| formula | space group | case | measured | theory | result |
|---|---|---|---|---|---|
| layered perovskite Ta<sub>2</sub>SrK<sub>2</sub>O<sub>7</sub> | - | - | - | r²SCAN+rVV10 | density 6.23 g/cm3; formation energy with respect to competing phases -43 meV per atom; cohesion energy 6.42 eV per atom |
| marcasite-type RuAs2 | Pnnm | -2.25% biaxial strain in the (100) plane | unstrained RuAs2 (Pnnm): optical gap = 0.8 eV (powder, 295 K, approximate, diffuse reflectance) | GLLB-SC | calculated bandgap 0.31 eV |
| AlGaO<sub>3</sub> | R3m, rhombohedral | (0001) in-plane biaxial strain of +1.5% | AlGaO3 (alloy, R-3c): band gap = 6.45 eV (film, XPS energy-loss onset) | HSE06@PBE | calculated direct band gap 4.016 eV |
| LiLuO2 | I41/amd | - | - | r²SCAN | V/N 11.9 A^3/atom |